## rock-salt YSb (Fm-3m, No. 225)
r²SCAN, Reuss's bound at 300 K results
Reuss bulk modulus at 300 K by r2SCAN: 61.7 GPa
experimental value: bulk modulus 58 GPa

## LuIr3Si7 (R-3c)
r²SCAN, Reuss's bound at 300 K results
Reuss bulk modulus at 300 K by r2SCAN: 186.9 GPa

## beta-FeB
r²SCAN, Reuss's bound at 300 K results
Reuss bulk modulus at 300 K by r2SCAN: 225.3 GPa
experimental value: bulk modulus 248 GPa (powder, X-ray diffraction in a diamond anvil cell to 24 GPa)

## TbMgB5O10 (P21/c, No. 14)
r²SCAN, Reuss's bound at 300 K results
Reuss bulk modulus at 300 K by r2SCAN: 150.8 GPa